TaO2(ClO2) (P2_1) by r2SCAN+rVV10 => ρ_calc 5.44 g/cc, decomposition energy (negative if stable) 228 meV per atom, E_coh 5.16 eV per atom
Rb3K11Br14 (Imm2) by r2SCAN+rVV10 => ρ_calc 2.76 g/cc, E_coh 3.12 eV per atom
Na2FeO4 (Fd-3m) by r2SCAN+U => ρ_calc 3.22 g/cc, decomposition energy (negative if stable) 178 meV per atom
KSc2InTe4 (P2/m) by r2SCAN+rVV10 => ρ_calc 5.02 g/cc, decomposition energy (negative if stable) 9 meV per atom, E_coh 3.97 eV per atom
SrCaPd4P4 (Cmmm) by PBEsol => ρ_calc 6.716 g/cc, mean nearest-neighbour (NN) spacing 2.492 Å, unit-cell edge length a 5.892 Å, lattice parameter b 9.641 Å, c-axis lattice parameter 5.896 Å, average distance between Sr and its 16 nearest neighbours 3.171 Å
NbSn3S8 (Pm) by rev-vdW-DF2 => ρ_calc 4.321 g/cc, mean nearest-neighbour (NN) spacing 2.528 Å, unit-cell edge length a 6.436 Å, lattice parameter b 3.623 Å, c-axis lattice parameter 11.63 Å, β (conventional cell) 90.26 degrees
rhombohedral Y2Co17 by r2SCAN => ρ_calc 8.21 g/cc, decomposition energy (negative if stable) -14 meV per atom, E_coh 4.73 eV per atom, total DOS at the Fermi energy 0.89 per eV per atom [observed: Y2Co17 (Th2Ni17 type, P63/mmc): density = 8.003 g/cm³ (X-ray density)]
Na2MgHgSb2 (P-4m2) by r2SCAN => ρ_calc 5.12 g/cc, E_coh 1.99 eV per atom
LiMnF4 (P2_1/c) by r2SCAN+U => ρ_calc 3.50 g/cc
Y4SbP3 (Pm-3m) by PBEsol => ρ_calc 4.988 g/cc, mean nearest-neighbour (NN) spacing 2.874 Å, unit-cell edge length a 5.747 Å, average distance between Sb and its 6 nearest neighbours 2.874 Å, average distance between P and its 6 nearest neighbours 2.874 Å
ZrCl3 (P6_3/mcm) by r2SCAN+rVV10 => ρ_calc 3.13 g/cc [observed: ZrCl3 (hexagonal): density = 3 g/cm³]
Na4Cu2Hg5S8 (C2/m) by r2SCAN => ρ_calc 5.58 g/cc, decomposition energy (negative if stable) 60 meV per atom, E_coh 2.56 eV per atom
omega-Ti by PBEsol => ρ_calc 4.849 g/cc, mean nearest-neighbour (NN) spacing 2.666 Å, unit-cell edge length a 4.507 Å, c-axis lattice parameter 2.795 Å, shortest interatomic distance involving Ti 2.602 Å [observed: a = 4.625, c = 2.813 Å (ω); Ti (α, hexagonal, P63/mmc): density = 4.5 g/cm³]
K3IO (Pm-3m) by r2SCAN => ρ_calc 2.901 g/cc, mean nearest-neighbour (NN) spacing 2.870 Å, unit-cell edge length a 5.301 Å, average of the 12 shortest interatomic distances from the I site 3.748 Å [observed: a = 5.283 Å (diffraction structure determination)]
HfNBr (Pmmn) by r2SCAN+D4 => ρ_calc 7.05 g/cc, decomposition energy (negative if stable) 11 meV per atom
PdSn3 (Cmce) by PBE => ρ_calc 8.12 g/cc, decomposition energy (negative if stable) 5 meV per atom, E_coh 3.59 eV per atom, total DOS at the Fermi energy 0.44 per eV per atom